DFT results

- TlPbI₂Br (space group No. 63): r2SCAN+rVV10 volume 38.4 Å³/atom
- KF (space group Fm-3m): GGA-PBEsol volume 18.7 Å³/atom; vs experimental value: volume = 19.11 Å³/atom (diffraction)
- Ag₂CuPuCl₈ (space group No. 2): r2SCAN+U+rVV10 volume 23.9 Å³/atom
- Ca2Cu4ZnGa3 (space group P-4m2): r2SCAN meta-GGA volume 17.4 Å³/atom
- ZnGaRhO₄ (space group No. 74): r2SCAN meta-GGA volume 10.7 Å³/atom
- Sr₂MgSn₆ (space group No. 164): r2SCAN meta-GGA volume 29.0 Å³/atom
- RuIr₄ (space group No. 87): r2SCAN meta-GGA volume 14.1 Å³/atom
- Li₂Sr₃Zn₂P₄ (space group No. 164): r2SCAN meta-GGA volume 21.4 Å³/atom
- Sc₄ZrHg (space group No. 123): PET-OMat-S (machine-learned potential) volume 23.5 Å³/atom
- Ta₂Cu₂Si₂AsP (space group No. 99): GGA-PBEsol volume 14.2 Å³/atom
- Zr₃Rh₄Ge₂Si₂ (space group No. 71): r2SCAN meta-GGA volume 16.0 Å³/atom
- MgAgAs-type TiPtGe: r2SCAN meta-GGA volume 17.5 Å³/atom
- La₀.₂₆₇Pb₀.₇₃₃S (space group No. 225), random alloy: r2SCAN+rVV10 (remark: The cell didn't keep the structure that is given, since its atoms lie 0.37 Å (rms) from their sites and it was strained by 5%, so its values are those of a distorted form) volume 27.2 Å³/atom
- InGa₄Al₂N₇ (space group No. 160): PET-OMAD-S (machine-learned potential) volume 11.7 Å³/atom
- In₃Ga₃AlP₇ (space group No. 160): r2SCAN+D3(BJ)-ATM volume 22.4 Å³/atom
- SrMn₂Sb₂ (space group No. 164): r2SCAN+rVV10 volume 27.8 Å³/atom